First-principles data

formula  space group  case  functional  remark  calculated Eg [eV]  experiment
TaS  P63/mmc  -  HSEsol  -  0.00  -
HfZrS3  C2/m, No. 12  -  hybrid DFT (HSE06)  -  0.00  -
Au5Ag6Ga(001)  Immm, No. 71  11.9 Å film  hybrid DFT (HSE06)  -  0.00  -
GeMoO5  P4/n  -  hybrid DFT (HSE06)  -  3.93  -
scheelite strontium tungstate  -  -  mBJ  -  5.37  -
Ba3Hf2MoO9  C2/m, No. 12  -  r²SCAN+U  -  1.10  -
Y4PtTeSe2  P2/m  -  hybrid DFT (HSE06)  -  0.00  -
TiMo2NbTe3Se5  Pm, No. 6  -  rev-vdW-DF2  -  0.00  -
Pb2Cd2Se3Te  Pm  -  GW (G0W0 from r²SCAN)  -  1.34  -
LiSrUBr6  P-31c, No. 163  -  hybrid DFT (HSE06)  -  3.24  -
silicon monotelluride  Cmc21, No. 36  -  hybrid DFT (HSE06)  -  0.99  SiTe (amorphous): optical gap = 1.24 eV (mobility edge to mobility edge transition, pump-probe reflectivity)
C10H7F2N3O  P-1  -  hybrid DFT (HSE06)  -  4.23  -
Ba4BiAsO8  Cmmm, No. 65  -  BEEF-vdW  -  1.41  -
3R-silver aluminate  -  +1.5% biaxial strain in the (10-10) plane, other dimensions held  GW (G0W0 from HSE06)  -  3.07  unstrained AgAlO2 (3-layer polytype, R-3m): band gap = 3.2 eV (powder, diffuse reflectance)
NaBeAsO4  I-4, No. 82  -  r²SCAN+rVV10  -  5.23  -
Nb10W  C2/m, No. 12  -  HSEsol  -  0.00  -
Ga3AlP4  I-42m  -  r²SCAN+rVV10  -  1.83  -
AlBN2  R3m, No. 160  +2.25% shear strain between [1-100] and [0001]  evGW0@r²SCAN  -  4.31  -
SnY3C  Pm-3m, No. 221  -  HISS  -  0.00  -
Na2CdGe2S6  Cc, No. 9  on the r2SCAN structure  CAM-B3LYP  -  6.14  -
Al3GaP2As2  Amm2, No. 38  +0.8% uniaxial strain along [100]  r²SCAN+D3(BJ)  -  1.57  -
RbGdW2O8  C2/c, No. 15  -  hybrid DFT (HSE06)  -  5.20  -
HoOH  F-43m, No. 216  -  PBE0  doubtful: the k-points may have missed a band edge, or a crossing of bands  5.68  -
Rb3Hg2ZnF9  P-3m1, No. 164  -  hybrid DFT (HSE06)  -  3.17  -
CsTh2Sb3  P21/m, No. 11  -  r²SCAN+rVV10  -  0.30  -
Ta5Ru  Cmmm, No. 65  +4.5% uniaxial strain along [100]  r²SCAN+SOC  -  0.00  -
Rb3Ca2BiO6  C2/m, No. 12  -  hybrid DFT (HSE06)  -  3.21  -
Rb2AgBrF8  Immm, No. 71  -  hybrid DFT (HSE06)  -  2.86  -
Cs3Sc3NpSe8  R-3m  -  hybrid DFT (HSE06)  -  2.18  -
Tl3ClBr2  P-3m1, No. 164  -  TM  -  2.02  -
NaCl-type lanthanum antimonide  -  -  hybrid DFT (HSE06)  -  0.00  band gap = 0 eV (NaCl type, a metal, no gap)
Zn2VO4  C2/m, No. 12  -  hybrid DFT (HSE06)  -  2.84  -